DFT results

Task: estimate the r2SCAN+rVV10, harmonic, at constant volume result for As4 Ni1 Se8 Tl2 (P-1, no. 2).
Answer: molar heat capacity at constant volume at 298 K (harmonic, r²SCAN) 357 J/(mol K)

Task: estimate the PBEsol+DMFT result for ordered Ba0.5Ca0.5Ta0.5Nb0.5O3 (F-43m, no. 216) (uniaxially strained by +3% along [001], zero transverse strain).
Answer: electronic specific heat coefficient 4.750 mJ/(mol K²)

Q: What does r²SCAN give for La1 Mg14 Y1 (Amm2, no. 38)?
A: The distance to the convex hull is 99 meV per atom, the cohesive energy per atom is 1.98 eV per atom, the density of states at the Fermi energy is 0.53 per eV per atom, the unenhanced Sommerfeld coefficient γ is 20.2 mJ/(mol K²) and the calculated density is 2.39 g/cc.

Q: What does PBEsol+DMFT give for Ag1 Co1 Ru1 (P2/m, no. 10)?
A: The electronic specific heat coefficient is 42.36 mJ/(mol K²).

Q: What does r2SCAN+U give for CuMn3Fe8O16 (R3m)?
A: The distance to the convex hull is 31 meV per atom, the density of states at the Fermi energy is 0.13 per eV per atom, the unenhanced Sommerfeld coefficient γ is 9.0 mJ/(mol K²) and the calculated density is 5.03 g/cc.

Task: estimate the GGA-PBEsol result for Al5 Nb1 Ti2 (Pmmm, no. 47).
Answer: lowest zone-centre optic mode frequency (negative when imaginary) 160.7 cm⁻¹, direction-averaged CLTE at 300 K 9.433 ppm/°C, Grüneisen parameter at 300 K 1.490, heat capacity at constant pressure (300 K) 181.04 J/(mol K) and third-law entropy at 298.15 K 189.04 J/(mol K)

Task: estimate the PET-OMAD-S (machine-learned potential) result for anatase TiO2 (I4_1/amd, no. 141).
Answer: lowest zone-centre optic mode frequency (negative when imaginary) 125.5 cm⁻¹, direction-averaged CLTE at 300 K 6.309 ppm/°C, linear thermal expansion coefficient perpendicular to the c axis at 300 K 4.793 ppm/°C, linear expansion coefficient α_∥c at 300 K 9.341 ppm/°C, Grüneisen parameter at 300 K 1.251 and heat capacity at constant pressure (300 K) 56.61 J/(mol K)
In the lab, TiO2 (I41/amd) shows a linear thermal expansion coefficient of 5.78 10⁻⁶/K (298.15 K, synchrotron powder X-ray diffraction), a linear thermal expansion coefficient of 4.68 10⁻⁶/K (anatase, in the basal plane, 313 K), a linear thermal expansion coefficient of 8.19 10⁻⁶/K (anatase, along c, 313 K) and a heat capacity of 55.26 J/(mol K) (anatase, 298.16 K, corrected for H2O content). In the lab, TiO2 (phase not stated) shows a Grüneisen parameter of 1.28.

Task: estimate the r²SCAN result for F8 La1 Na2 Sr1 (I-4m2, no. 119).
Answer: distance to the convex hull 94 meV per atom, cohesive energy per atom 4.71 eV per atom, density of states at the Fermi energy 0.73 per eV per atom, unenhanced Sommerfeld coefficient γ 20.8 mJ/(mol K²) and calculated density 3.90 g/cc

Task: estimate the PBEsol+DMFT result for Ru3GaGe2 (P6/mmm) (P6/mmm order with 60% unlike pairs).
Answer: electronic specific heat coefficient 23.988 mJ/(mol K²)

Task: estimate the r²SCAN result for Cd1 In1 Na2 O4 (P2/m, no. 10).
Answer: distance to the convex hull 54 meV per atom, cohesive energy per atom 3.62 eV per atom, density of states at the Fermi energy 0.29 per eV per atom, unenhanced Sommerfeld coefficient γ 5.44 mJ/(mol K²) and calculated density 5.56 g/cc

Task: estimate the r2SCAN+U result for Ca2 Fe1 O6 Rh1 (P2_1/c, no. 14).
Answer: distance to the convex hull 7 meV per atom, density of states at the Fermi energy 0.21 per eV per atom, unenhanced Sommerfeld coefficient γ 4.9 mJ/(mol K²) and calculated density 4.95 g/cc

Task: estimate the r²SCAN result for La3Mn2Ga9 (Immm).
Answer: distance to the convex hull 52 meV per atom, cohesive energy per atom 3.69 eV per atom, density of states at the Fermi energy 0.28 per eV per atom, unenhanced Sommerfeld coefficient γ 9.4 mJ/(mol K²) and calculated density 6.87 g/cc

Task: estimate the r²SCAN result for Ba2SrZn3 (P4/mmm).
Answer: distance to the convex hull 42 meV per atom, cohesive energy per atom 1.87 eV per atom, density of states at the Fermi energy 0.68 per eV per atom, unenhanced Sommerfeld coefficient γ 9.60 mJ/(mol K²) and calculated density 4.80 g/cc

Task: estimate the r²SCAN result for Sr2ScPt4Si3 (P-4m2).
Answer: distance to the convex hull 117 meV per atom, cohesive energy per atom 5.47 eV per atom, density of states at the Fermi energy 0.40 per eV per atom, unenhanced Sommerfeld coefficient γ 9.4 mJ/(mol K²), calculated density 9.35 g/cc and SOC-corrected formation energy -1.014 eV per atom

Task: estimate the r²SCAN result for RhZn (Pm-3m).
Answer: distance to the convex hull 0.0 meV per atom, cohesive energy per atom 3.89 eV per atom, density of states at the Fermi energy 0.47 per eV per atom, unenhanced Sommerfeld coefficient γ 2.20 mJ/(mol K²) and calculated density 10.5 g/cc

Q: What does r²SCAN give for Mg9 Y1 Zn2 (I4_1/amd, no. 141)?
A: The distance to the convex hull is 59 meV per atom, the cohesive energy per atom is 1.93 eV per atom, the density of states at the Fermi energy is 0.39 per eV per atom, the unenhanced Sommerfeld coefficient γ is 11.2 mJ/(mol K²) and the calculated density is 2.79 g/cc.